compound & space group & case & method & bulk modulus B [GPa] & experiment \\
\hline
Al$_{4}$Pt$_{2}$Ni$_{3}$ & C2/m & - & r2SCAN & 188 & - \\
TiTbP & P4/nmm & - & r2SCAN & 106 & - \\
Ti6BSe2 & P-62m & - & r2SCAN & 152 & - \\
RuIr3 & I4/mmm & - & r2SCAN & 370 & Ir0.75Ru0.25 (alloy, Fm-3m): bulk modulus = 332 GPa (X-ray diffraction in a diamond anvil cell) \\
Ti$_{3}$Mn$_{2}$O$_{8}$ & C2/m & - & r²SCAN+U & 155 & - \\
Ga$_{4}$MnZnSe$_{8}$ & P$\bar{4}$ & - & r²SCAN+rVV10 & 44 & - \\
Cr6InP & Pm-3 & on the lattice of Cr6AlP & PBEsol & 307 & - \\
Ag2MgSnSe4 & I-42m & - & r²SCAN+rVV10 & 52 & - \\
PtNb$_{3}$Ta$_{4}$ & P4/mmm & - & r2SCAN & 210 & - \\
Sn$_{2}$Ir$_{2}$Ca & P4/nmm & - & r2SCAN & 121 & - \\
BiBa & P$\bar{6}$m2 & - & SG4 & 28 & - \\
ordered MgTe$_{0.5}$Se$_{0.5}$ & I$\bar{4}$2d & - & r²SCAN+rVV10 & 44 & - \\
AlLaTe$_{2}$ & Pm & - & r2SCAN & 50 & - \\
Co$_{7}$Si$_{16}$Sb & Fm$\bar{3}$m & - & r2SCAN & 168 & - \\
GaPd$_{9}$Zr$_{2}$ & P4/mmm & - & r2SCAN & 181 & - \\
Ca$_{2}$Ge$_{3}$O$_{8}$ & C2/m & - & PBEsol & 141 & - \\